## 3R-cuprous ferrite
PBEsol results
remark: doubtful: it relaxed to a cell whose proportions differ from the given one's by over 8%
electronic DOS in a window of about ±0.4 eV centered on the Fermi energy: 0.612 states/eV per atom
spin polarization near EF: -86.99 %
max. atomic spin moment ms: 0.926 μ_B
experiment: ordered moment 4.4 μB (for Fe, by neutron diffraction)

## SrAlGaB2O7 (R3), +3% biaxial strain in the (0001) plane, other dimensions held
PBEsol results
lowest q = 0 optical phonon frequency ν_opt (minus sign if imaginary): 59.21 cm-1